DFT results

RuPdP4 in P21, #4
functional: r2SCAN+rVV10
lowest optical phonon frequency: 136 1/cm
maximum zone-center phonon frequency with LO-TO splitting: 491 1/cm

LaRu2As2 in I4/mmm, #139
functional: DFT (r2SCAN)
ħω_p (r²SCAN): 4.20 eV
r2SCAN resistivity of a square wire of width 8 nm at 300 K: 48.0 μΩ·cm
Ziman resistivity ρe-ph at T = 77 K (r²SCAN): 19.76 μΩ·cm
r2SCAN phonon-limited TCR at 300 K: 0.34 % per K
electron transport lifetime τtr at 300 K (Drude model, r2SCAN): 3.3 fs
ratio of the resistivity along the least conductive direction to that along the most conductive: 3.82

BaZn in Pm-3m, #221
functional: r2SCAN+rVV10
mean atomic volume: 33 Å³/atom

CaGe2 in P-3m1, #164
functional: DFT-LDA
mean atomic volume: 22 Å³/atom

Si2P2S in Cc, #9
functional: HSEsol
formation enthalpy: -0.3 eV/atom

Al
functional: DFT (PBEsol)
mean atomic volume: 16 Å³/atom
lab value: volume 16.41 Å³/atom (diffraction)

WMoSi in R3m
functional: DFT (PBEsol)
minimum optical phonon frequency ω_min at the Γ point (imaginary modes negative): 54.26 1/cm

B2 CuSc in Pm-3m
functional: DFT (PBEsol)
room-temperature resistivity: 22 μΩ·cm

LaO(OH) in P213
functional: DFT (r2SCAN)
magnetic moment per atom: 0.0 μB/atom

SrCuSF in Cmme, #67
functional: DFT (PBE)
mean atomic volume: 19 Å³/atom
lab value: SrCuSF (P4/nmm): volume 16.94 Å³/atom (diffraction)

β-brass (CuZn) in Pm-3m, +1% biaxial strain in the (111) plane
functional: DFT (PBEsol)
minimum optical phonon frequency ω_min at the Γ point (imaginary modes negative): 198.5 1/cm

RbPdTlAs2 in Cmcm, #63
functional: hybrid DFT (HSE06)
calculated electronic band gap: 0.6 eV